{"formula": "α′-Ag3In", "case": "Ag 3d core level, reference: silver, in space group 225", "xc": "r²SCAN", "BE relative to EF [eV]": 368.67, "ΔBE [eV]": 0.37, "initial-state shift [eV]": 0.35, "core-level shift due to final-state effects [eV]": 0.02}
{"formula": "C16H15N3OS", "sg": "P-1", "xc": "HSE06", "calculated minimum direct band gap [eV]": 4.49, "bandgap calculated with spin–orbit coupling (SOC) [eV]": 4.44}
{"formula": "Ti4CoSi", "sg": "I422", "xc": "PBEsol", "remark": "without LO-TO splitting", "top zone-centre optical mode [cm^-1]": 414}
{"formula": "SrAlON", "sg": "Pca21", "xc": "r²SCAN", "principal EFG component Vzz at the Sr site [×10²¹ V/m²]": -9.99, "asymmetry parameter of the electric field gradient at Sr": 0.35, "Sr quadrupolar coupling magnitude [MHz]": 73.7, "Sr NQR frequency ν_NQR (highest line) [MHz]": 12.2, "principal EFG component Vzz at the Al site [×10²¹ V/m²]": 1.91, "asymmetry parameter of the electric field gradient at Al": 0.71}
{"formula": "Cu2NiTaO6", "sg": "P1", "xc": "r2SCAN+U", "energy above the convex hull [meV/atom]": 108, "mass per unit volume [g/cm^3]": 7.36, "ΔEf with SOC [eV atom⁻¹]": -1.598}
{"formula": "VS3", "sg": "P21/m", "xc": "r2SCAN+rVV10", "dNN(S–S) [angstrom]": 2.04, "shortest V–S distance [angstrom]": 2.36}
{"formula": "LaSbOTe2", "sg": "P4/nmm", "xc": "HSE06", "calculated band gap Eg [eV]": 0.0}
{"formula": "ScFe2Si2", "sg": "I4/mmm", "xc": "r²SCAN", "atomic volume [Å3/atom]": 14, "expt.": "ScFe2Si2 (Pbcm): volume = 13.44 Å³/atom (diffraction)"}
{"formula": "Cs3KPu2Br9", "sg": "C2/m", "xc": "r2SCAN+rVV10", "calculated band gap Eg [eV]": 0.0}
{"formula": "Ag2BeSnSe4", "sg": "I-42m", "case": "electron carriers", "xc": "r2SCAN + spin-orbit coupling", "remark": "The undoped crystal's own electrons and holes change the coefficient by 10 μV/K or more up to 10¹⁹ per cm³ at 600 K and up to 10¹⁹ at 900 K, and the second set's often at heavier doping and lower temperature too. Those values hang on the gap, and on giving electrons and holes the same relaxation time. r2SCAN usually makes a gap too narrow. HSE06 gives these bands a gap of 0.64 eV", "Seebeck coefficient α for a doping density of 1e+18/cm³ at room temperature [μV K⁻¹]": -186, "Seebeck coefficient α for a doping density of 1e+19/cm³ at room temperature [μV K⁻¹]": -73, "Seebeck coefficient α for a doping density of 1e+20/cm³ at room temperature [μV K⁻¹]": -64}
{"formula": "WMo2Se2Te4", "sg": "P-6m2", "xc": "PBE0", "calculated Eg (direct) [eV]": 1.564}
{"formula": "CoAg4Cu3", "sg": "P3m1", "case": "-0.75% biaxial strain in the (10-10) plane", "xc": "PBEsol+DMFT", "largest local d moment surviving at long times in the paramagnet [μ_B]": 1.630, "highest instantaneous on-site magnetic moment of the d electrons [μ_B]": 1.848}
{"formula": "Ba2SrBi2", "sg": "Cmc21", "xc": "HSE06 + spin-orbit coupling", "intrinsic σ/τ at 600 K [×10¹⁸ per Ω m s]": 0.00073, "intrinsic σ/τ at 900 K [×10¹⁸ per Ω m s]": 0.023}
{"formula": "ErCr4Al8", "sg": "I4/mmm", "xc": "PBEsol", "bulk elastic modulus [GPa]": 103}
{"formula": "BN(0001) [P63/mmc]/AlInAs2(100) [P-4m2] [zincblende (110)] heterojunction", "xc": "r2SCAN+rVV10 with HSE06 band edges", "valence band offset of BN with respect to AlInAs2 [eV]": -1.33, "conduction band offset of BN with respect to AlInAs2 [eV]": 2.78}
{"formula": "Mg3HgS4", "sg": "Pmn21", "case": "Mg_{i} center", "xc": "r2SCAN with HSE06 band edges", "remark": "further charges may be stable", "full width at half maximum of the emission band at room temperature for hole capture at charge 0 [eV]": 0.57}
{"formula": "K3Sr2PtO6", "sg": "C2/m", "xc": "r²SCAN", "Pt spin moment magnitude (with SOC) [μ_B]": 0.13}
{"formula": "Na2Pa2PuSe6", "sg": "C2/m", "xc": "r2SCAN+rVV10", "formation enthalpy [eV atom⁻¹]": -1.6}
{"formula": "NbOBr2Cl", "sg": "C2", "xc": "r2SCAN+rVV10 shifted to the HSE06 gap", "n (E ∥ b, λ = 589 nm)": 2.20, "refractive index for 589 nm light polarised at an angle of 47° to the a-axis": 2.30, "refractive index at 589 nm at 19° to the c axis": 2.51}
{"formula": "YRhO3", "sg": "Cmcm", "xc": "r²SCAN", "hole effective mass along the c axis [m_0]": 1.4, "hole mass along the a-axis [m_0]": 3.0, "hole eff. mass (b direction) [m_0]": 11}
{"formula": "PbS", "sg": "P4/ncc", "xc": "r2SCAN, without spin-orbit coupling, over all directions", "electron band mass [m_0]": 0.35, "expt.": "PbS (halite, Fm-3m): electron mass = 0.16 m_e (density-of-states)"}
{"formula": "Zr2AuZn", "sg": "Cmmm", "xc": "HSE03", "remark": "without LO-TO splitting", "top zone-centre optical mode [cm^-1]": 227}
{"formula": "SrPd2Ge2", "sg": "I4/mmm", "xc": "r²SCAN", "superconducting energy gap [meV]": 0.51, "relative variation of the superconducting energy gap Δ [%]": 50, "London magnetic penetration depth [nm]": 48, "coherence length [nm]": 150, "phonon-enhanced Sommerfeld coefficient [mJ/(K² mol of formula units)]": 11, "spin-summed Fermi-level DOS [per eV per atom]": 0.53}
{"formula": "Mg2CdZnO4", "sg": "P-4m2", "case": "biaxial ε∥ = +2%, (001) plane", "xc": "sX-LDA", "calculated band gap Eg [eV]": 2.8}
{"formula": "La2ScAs", "sg": "I4/mmm", "xc": "r²SCAN", "net spin moment [μ_B/atom]": 0.4}
{"formula": "TiSn7O16", "sg": "Immm", "case": "temperature: 300", "xc": "PBEsol", "largest eigenvalue of the κl tensor at room temperature (Peierls–Boltzmann equation, DFT-PBEsol) [W/(m K)]": 20.62, "orientation-averaged κph at room temperature with all elements monoisotopic, from PBEsol Boltzmann transport [W/(m K)]": 19.92, "four-phonon scattering fraction for heat-carrying phonons at room temperature (BTE, PBEsol) [%]": 5.4, "Λ50 (PBEsol phonon BTE, 300 K) [nm]": 63.2, "a-axis lattice thermal conductivity at room temperature (BTE, PBEsol) [W/(m K)]": 20.01, "BTE-calculated LTC parallel to the b axis at room temperature using the PBEsol functional [W/(m K)]": 17.52}
{"formula": "Ru3HgSiGe", "sg": "I4/mmm", "xc": "PBEsol", "mass per unit volume [g/cm^3]": 11.87, "average distance from each atom to its closest neighbor [angstrom]": 2.555, "cell length a [angstrom]": 4.187, "c-axis length [angstrom]": 19.30, "mean distance d_avg of the 14 nearest atoms from the Hg site [angstrom]": 2.966}
{"formula": "D03 Fe3Ge", "case": "double counting: fixed, bands: r2scan, kelvin: 600, wavelength: 5000", "xc": "r2SCAN+DMFT at 600 K with a fixed double counting, paramagnetic, from the conductivity under 0.5 eV", "DMFT plasma energy from the partial conductivity sum rule with a cutoff of 0.5 eV [eV]": 3.63}
{"formula": "Hf4GaC3", "sg": "P63/mmc", "xc": "r²SCAN", "5d-projected electron count per Hf site in the occupied bands": 2.8, "4s-projected electron count per Ga site in the occupied bands": 1.2, "centroid of the occupied Ga 4s PDOS (EF = 0) [eV]": -5.93, "4p-projected electron count per Ga site in the occupied bands": 2.2, "centroid of the occupied Ga 4p PDOS (EF = 0) [eV]": -2.16, "2p-projected electron count per C site in the occupied bands": 3.3}
{"formula": "MgZnSe2(010)", "sg": "Pna21", "case": "8.2 Å thick", "xc": "r²SCAN", "surface electron affinity [eV]": 3.3}
{"formula": "baddeleyite (ZrO2)", "case": "Hf_{Zr}-H_{i} pair", "xc": "HSE06", "μ_spin(q = +1) [μ_B]": 0, "μ_spin(q = -1) [μ_B]": 0}
{"formula": "TaVO5", "sg": "P21/c", "case": "N on O's site, site 4e at 0.2 0.25 0.37", "xc": "r2SCAN with HSE06 band edges", "N_unpaired (q = +3)": 0.00, "N_unpaired (q = +2)": 1, "N_unpaired (q = +1)": 0.00, "N_unpaired (q = -1)": 0.00}